Computed values

Calculations on FKO10Si4Sr2 in P-1, no. 2 with r2SCAN+U ΔSCF, scaled to measurement yield an estimated energy of the first Ce³⁺ 4f–5d absorption band of 3.60 eV. Calculations on Ba2SiSe2S2 in P21/m with r2SCAN+U ΔSCF, scaled to measurement yield an estimated energy of the first Ce³⁺ 4f–5d absorption band of 3.07 eV. With r2SCAN+U ΔSCF, scaled to measurement, we obtain for Rb2GdScO4 in Pbcn an estimated energy of the first Ce³⁺ 4f–5d absorption band of 2.11 eV. With PBEsol ΔSCF, scaled to measurement, we obtain for Gd2OS2 in Pnma, no. 62 an estimated energy of the first Ce³⁺ 4f–5d absorption band of 2.69 eV. With PBEsol ΔSCF, scaled to measurement, we obtain for CaF2H2Rb2 in I4/mmm, no. 139 an estimated energy of the first Ce³⁺ 4f–5d absorption band of 3.30 eV. With PBEsol ΔSCF, scaled to measurement, we obtain for Ba2O4Si in Pnma, no. 62 an estimated energy of the first Ce³⁺ 4f–5d absorption band of 2.71 eV. With PBEsol ΔSCF, scaled to measurement, we obtain for BaSi4O9 in P321 an estimated energy of the first Ce³⁺ 4f–5d absorption band of 4.06 eV. With r2SCAN+U ΔSCF, scaled to measurement, we obtain for LaAlTeO6 in P-31c an estimated energy of the first Ce³⁺ 4f–5d absorption band of 3.62 eV.